Calculated properties

According to r²SCAN+U, Ba4Bi3NiO12 (#229) has a largest spin moment within a sphere of 1.69 μB.
At the r²SCAN+rVV10 level, CuGeSiP3 (#8) shows a bulk modulus of 100 GPa.
At the HSE06 level, BaTiAs2O8 (#147) shows a lattice constant a of 5.141 Å, a lattice constant c of 7.704 Å, a density of 4.360 g/cm³, a mean distance to the nearest neighbour of 1.813 Å, a shortest distance from O to its first shell of neighbours of 1.662 Å and a longest distance from O to its first shell of neighbours of 1.934 Å.
According to r²SCAN+rVV10 with HSE06 band edges, the point defect v_Te in AgMg2GaTe4 (#121) (at the chemical potential limit most favorable to the defect) has a formation energy with Fermi level at valence band top (charge +2) of 1.17 eV, a formation energy with Fermi level at valence band top (charge +1) of 2.27 eV and a formation energy with Fermi level at valence band top (charge 0) of 2.57 eV.
At the r²SCAN level, MgPb2Sn2S5 (#44) shows a formation energy of -0.73 eV per atom.
According to HSE06+D3, TiZr3SSe7 (#156) ((0001) biaxial strain, ε = +0.5%) has a calculated smallest direct gap of 0.928 eV, an energy relative to the unstrained cell of 0.577 meV/atom and a mean in-plane stress, positive in tension of 0.707 GPa.
According to r²SCAN with spin–orbit coupling, CaCu2S2 (#164) has a undoped Seebeck coefficient with scattering by density of states (900 K) of -890 μV/K.
At the OFR2 level, the point defect Au_Nb in A15 niobium-germanium (on 1 of 24 sublattice sites) (remark: doubtful: it includes the strain energy of another functional's geometry) shows a substitution energy of -0.01 eV.
According to r²SCAN, the (10-11) surface plane of ScTe (scandium monotelluride) (#194) (a half-occupied layer of Te termination above Te and Sc) has a tensile surface stress averaged over directions of 1.1 N/m.
According to r²SCAN, Cs2GeSi (001) (#120) has a surface energy of 0.23 J/m².
At the r²SCAN with spin–orbit coupling level, electrons as charge carriers in alpha-NaFeO2-type SrHfN2 (remark: The undoped crystal's own electrons and holes change the coefficient by 10 μV/K or more up to 10¹⁸ per cm³ at 600 K and up to 10¹⁹ at 900 K, and the second set's often at heavier doping and lower temperature too. Those values hang on the gap, and on giving electrons and holes the same relaxation time. r2SCAN usually makes a gap too narrow. HSE06 gives these bands a gap of 1.13 eV) shows a highest power factor over relaxation time (300 K) of 9.6 ×10¹⁰ W/(m K² s), a highest power factor over relaxation time (600 K) of 26 ×10¹⁰ W/(m K² s) and a highest power factor over relaxation time (900 K) of 47 ×10¹⁰ W/(m K² s).
According to r²SCAN with HSE06 band edges, the Sc5Si3/BAs (001) interface (remark: this method failed its lab check) has an electron barrier of 0.95 eV and a hole barrier of 0.81 eV.
According to r²SCAN+rVV10, K2AgIn3Se6 (#15) has a formation energy of -0.91 eV per atom.
According to r²SCAN, CaYPdAu (#216) has a mean Bader basin volume (Ca) of 13.1 Å³, a mean Bader basin volume (Y) of 16.0 Å³, a mean Bader basin volume (Pd) of 28.4 Å³ and a mean Bader basin volume (Au) of 31.0 Å³.
According to HSE06 with spin–orbit coupling, In0.3125Ga0.6875P/Zn0.875Mg0.125Se on In0.3125Ga0.6875P(110) (remark: this method failed a lab check: barrier for electrons) has an electron barrier from the first layer into the second of -0.206 eV.
At the r²SCAN level, Pb3Hg2SSe4 (#160) (in the Cd3Hg2SSe4 lattice) shows a lowest optical phonon at the zone centre (negative if imaginary) of -43.35 cm⁻¹.
According to PET-OMat-S (machine-learned potential), Mg2ZrN2 (#164) has a lowest optical phonon at the zone centre (negative if imaginary) of 161.1 cm⁻¹.
At the r²SCAN+U level, K2PuCl4F2 (#2) shows an energy above hull of 30 meV/atom and a density of 3.60 g/cm³.
According to r²SCAN, Ca(NH2)2 (P21/c) has a highest phonon frequency of 3489 cm-1, a mean phonon frequency of 1037 cm-1, a Debye temperature of the mean phonon frequency of 1990 K, a widest phonon gap of 1823 cm-1, a zero point energy of 192.9 meV/atom and an isochoric specific heat at 298 K of 1.38 J/(g K).
According to HSE06, Sb on Te's site in amorphous TeO2 (mean over sites) (remark: this method missed its lab check; a learned potential made the glass) has a vertical level above valence band (charge 0 to +1) of 0.29 eV, a vertical level below conduction band (charge 0 to +1) of 3.63 eV, a vertical level above valence band (charge 0 to -1) of 2.51 eV and a vertical level below conduction band (charge 0 to -1) of 1.41 eV.
When NdIr2 (Fd-3m) is measured, the formation enthalpy is -203 kJ/mol (by direct synthesis calorimetry). According to GGA-PBEsol, C15 NdIr2 has a formation energy of -0.71 eV per atom.
According to r²SCAN shifted to the HSE06 gap, Cs2CaH4 (I4/mmm) has a refractive index at long wavelengths of 1.72, an electronic permittivity of 2.94, a refractive index at 589 nm of 1.76, a birefringence at long wavelengths of 0.001, a birefringence at 589 nm of 0.002 and a Abbe number of 21.
At the r²SCAN level, TaMoRuCo4Rh (#38) (under uniaxial strain of +3% in the [100] direction) shows a lattice constant a of 4.303 Å, a lattice constant b of 5.214 Å, a lattice constant c of 8.979 Å, a density of 11.81 g/cm³, a mean distance to the nearest neighbour of 2.519 Å and a shortest distance from Mo to its first shell of neighbours of 2.533 Å.
At the PET-OMat-S (machine-learned potential) level, La2AgCu (#38) shows a bulk modulus of 46 GPa.
At the r²SCAN+U level, La2AlCrO6 (#12) (at T = 300 K) shows a frequency below which heat is carried (50%) of 82 cm-1 and a frequency below which heat is carried (90%) of 372 cm-1.
At the r²SCAN level, WCoPt (#44) shows a volume of 13.8 Å³ per atom.
According to r²SCAN, La3Mg2Ag3In (#38) has a plasma energy (a) of 3.9 eV, a plasma energy (b) of 2.4 eV and a plasma energy (c) of 2.5 eV.
At the GGA-PBEsol level, the point defect Rh_Cu[0] (site 3 of 3) in Rh3Cu5 (#166) (32-atom simulation cell, Cu-rich chemical potentials) shows a formation energy of 0.21 eV.
As measured, CrCl3 (rhombohedral low-temperature phase, R-3) has a saturation moment per atom of 0.75 μB (in a saturating field, 2 K, magnetization). According to BLYP, monoclinic chromium(III) chloride (remark: it relaxed far from the starting structure) has a magnetic moment of 0.75 μB per atom.
At the r²SCAN level, Sr2AgGa2 (#12) shows a states at the Fermi level per eV per atom of its element (Sr 4d) of 0.40, a states at the Fermi level per eV per atom of its element (Ag 4d) of 0.053, a states at the Fermi level per eV per atom of its element (Ga 4s) of 0.021 and a states at the Fermi level per eV per atom of its element (Ga 4p) of 0.61.
According to r²SCAN+rVV10, Tl3Bi2PuSe6 (C2/m) has a magnetic moment of 0.00 μB per atom.
According to r²SCAN, MgTa3O8 (#71) has a density of 8.37 g/cm³, an energy above competing phases of 44 meV/atom, a cohesive energy of 7.06 eV/atom and a states at Fermi level of 0.20 per eV per atom.